triclinic ReInO4F2 (P-1) by r²SCAN+rVV10 → mean atomic volume 14.4 Å³/atom
bcc vanadium metal, +1.5% [001] uniaxial strain by MEAM (force field) → mean atomic volume 14.0 Å³/atom; vs expt.: unstrained V (Im-3m): volume = 13.85 Å³/atom (diffraction)
TaVTi2O8 (Immm) by BLYP → mean atomic volume 11.2 Å³/atom
Heusler Pd2LiGe (Fm-3m) by PET-MAD-S 1.6 (machine-learned potential) → mean atomic volume 13.7 Å³/atom
rhombohedral radium carbonate (RaCO3) (R3m) by r2SCAN meta-GGA → mean atomic volume 16.3 Å³/atom
YIrP (P213) by r2SCAN meta-GGA → mean atomic volume 19.1 Å³/atom
tetragonal Cu2NaGeO4 (I-42m) by r2SCAN meta-GGA → mean atomic volume 11.2 Å³/atom
monoclinic VSr2N3 (C2/c) by r²SCAN+rVV10 → mean atomic volume 15.8 Å³/atom